According to r2SCAN+rVV10, MgZrNiCd (F-43m, no. 216) has an average volume per atom of 16.8 Å³/atom.

Experimentally, YZn (Pm-3m) has a volume of 22.56 Å³/atom (diffraction). At the r2SCAN level, CsCl-type YZn shows an average volume per atom of 22.7 Å³/atom.

Experimentally, PbO (P4/nmm) has a volume of 19.65 Å³/atom (30 K, diffraction). According to r2SCAN+rVV10, lead monoxide (PbO) (Ibam, no. 72) has an average volume per atom of 19.3 Å³/atom.

Measurements on unstrained MgF2 (P42/mnm) find a volume of 10.73 Å³/atom (diffraction). According to LAK, rutile magnesium fluoride (P4_2/mnm, no. 136) (+2% axial strain in the [001] direction) has an average volume per atom of 10.8 Å³/atom.

According to r2SCANh, ordered Mg0.5Zn0.5BeSe2 (I-42m, no. 121) has an average volume per atom of 20.7 Å³/atom.

According to r2SCAN+rVV10, Rb2OSeCl4 (Cmcm, no. 63) has an average volume per atom of 27.9 Å³/atom.

At the LDA level, Mg3Ir(CN)3 (P6_3/m, no. 176) shows an average volume per atom of 12.5 Å³/atom.

According to r2SCAN+rVV10, Tl2SiCl6 (Fm-3m, no. 225) has an average volume per atom of 24.5 Å³/atom.